Simulation summary

- Ge (100) with a Sr$_{5}$Ge$_{3}$ overlayer: r2SCAN with HSE06 band edges electron barrier 0.52 eV, hole barrier 0.14 eV
- AgNi2TeO6 (space group P1), start: r²SCAN+U: G0W0 from r2SCAN+U splitting of the conduction edge between the spins by G0W0 from r2SCAN+U 1.39 eV, splitting of the valence edge between the spins by G0W0 from r2SCAN+U 0.13 eV
- HfTi$_{5}$In$_{6}$ (space group Immm): r2SCAN meta-GGA largest spin moment within a sphere 1.01 μB
- V$_{4}$Se$_{7}$S (space group P3m1), magnetic moments reversed on every other (0001) plane: rVV10 density of states within about 0.4 eV of the Fermi level 0.619 states/eV per atom, largest spin moment on one atom 1.058 μB, energy relative to the ferromagnetic start 2.67 meV per V atom
- Hf$_{2}$TaNbN$_{4}$ (space group P3m1): DFT (PBEsol) formation energy -1.5 eV per atom
- Au3F8 (space group P21/c), (10-1) surface, ending in F over AuF2, F and Au, from the bulk band edges: r2SCAN+rVV10 surface electron affinity 7.2 eV
- Mg$_{3}$CdO$_{4}$ (space group Pmmm), holes: HSE06 + SOC Seebeck coefficient at 600 K (doping 1e+18 per cm³) 672 μV/K, Seebeck coefficient at 600 K (doping 1e+19 per cm³) 474 μV/K, Seebeck coefficient at 600 K (doping 1e+20 per cm³) 278 μV/K, Seebeck coefficient at 600 K (doping 1e+21 per cm³) 103 μV/K
- β-NaFeO2-type MgSiN$_{2}$: r2SCAN meta-GGA calculated least direct gap 5.18 eV [measured: MgSiN2 (Pna21): smallest direct gap 6.35 eV (film, optical transmittance)]
- LaNi$_{2}$Rh$_{3}$(0001) surface (space group P6/mmm), LaNi$_{2}$ termination above 3 Rh: r2SCAN meta-GGA work function 3.8 eV
- hexagonal Co (10$\bar{1}$0) deposited on NaCl-type ErAs (100): r2SCAN+rVV10 work of separation 2.52 J/m², shortest distance across 2.29 Å, contact potential 0.72 eV
- BaNb2O3(PO4)2 (space group R-3c), at 300 K: r2SCAN meta-GGA lattice thermal conductivity within one 100 nm grain (a) 1.6 W/(m K), lattice thermal conductivity within one 100 nm grain (b) 1.6 W/(m K), lattice thermal conductivity within one 100 nm grain (c) 1.1 W/(m K)
- Zn$_{7}$S$_{5}$Te$_{2}$ (space group Cm), neutral zinc vacancy (site 3 of 7), pure-element reservoirs, 28-atom supercell: r2SCAN+D4 formation energy 3.2 eV
- C$_{10}$H$_{4}$CuN$_{5}$O$_{2}$ (space group P$\bar{1}$): r2SCAN+rVV10 shifted to the HSE06 gap calculated onset above band gap 0.05 eV, onset of direct absorption at 10 per μm 2.14 eV, efficiency of an ideal solar cell 0.5 μm thick by direct absorption 23.4 %
- CaTi$_{4}$Se$_{8}$ (space group R$\bar{3}$m): r2SCAN meta-GGA hydrostatic bulk modulus 35.4 GPa
- Na$_{2}$Pb$_{3}$ZrTe$_{6}$ (space group C2/m): r2SCAN+rVV10 quadrupole coupling size (Zr) 13.6 MHz, highest NQR line (Zr) 4.06 MHz
- AgCl(100) surface (space group P4$_{2}$/mnm), 3.5 Å thick: HSE06 hybrid DFT surface ionization energy 6.3 eV [measured: AgCl (Fm-3m): surface ionisation energy 7.55 eV (UPS)]
- LaNiN$_{3}$ (space group C2/m): r2SCAN shifted to the HSE06 gap refractive index at 589 nm (nearly perpendicular to the bc plane) 2.96, refractive index at 589 nm (along b) 3.14, refractive index at 589 nm (at 7° from c) 5.05
- SrSeO3 (space group P21/c): r2SCAN meta-GGA electron mass (at 4° from the normal to the bc plane) 0.70 m_e, electron mass (along b) 2.2 m_e, electron mass (at 4° from c) 2.4 m_e
- C$_{8}$H$_{24}$Cl$_{4}$N$_{2}$Pb(110) surface (space group Cmc2$_{1}$), a half-occupied layer of H termination above H (out of 3 H), H (out of H$_{2}$Cl), C, C (out of CCl), a half-occupied layer of H, H, a half-occupied layer of H, a half-occupied layer of H, C, Cl (out of CCl), C, H, HCl (out of H$_{2}$Cl), 2 H (out of 3 H), a half-occupied layer of H and Pb: r2SCAN+rVV10 empty surface states below conduction bottom 0.14 eV, tensile surface stress averaged over directions 0.0 N/m
- Sr2TbCu2GaO7 (space group Ima2): r2SCAN meta-GGA rms displacement at 298 K (Cu, a) 0.093 Å, rms displacement at 298 K (Cu, b) 0.058 Å, rms displacement at 298 K (Cu, c) 0.058 Å, rms displacement at 298 K (Ga, a) 0.066 Å, rms displacement at 298 K (Ga, b) 0.078 Å, rms displacement at 298 K (Ga, c) 0.076 Å
- YRh2Ga2 (space group P4/nmm): r2SCAN meta-GGA states at the Fermi level 0.46 per eV per atom
- AgInTeS (space group Cc), holes: HSE06 + SOC Seebeck coefficient at 900 K (doping 1e+18 per cm³) 662 μV/K, Seebeck coefficient at 900 K (doping 1e+19 per cm³) 473 μV/K, Seebeck coefficient at 900 K (doping 1e+20 per cm³) 287 μV/K, Seebeck coefficient at 900 K (doping 1e+21 per cm³) 134 μV/K
- Tl$_{3}$Fe$_{2}$Cl$_{9}$ (space group P$\bar{3}$m1): r2SCAN+U+rVV10 electron mass (in the ab plane) 4.2 m_e, electron mass (along c) 22 m_e
- AuSbS$_{3}$ (space group P2$_{1}$/c): r2SCAN+rVV10 nearest neighbours (Au–S) 2.34 Å, nearest neighbours (Sb–S) 2.46 Å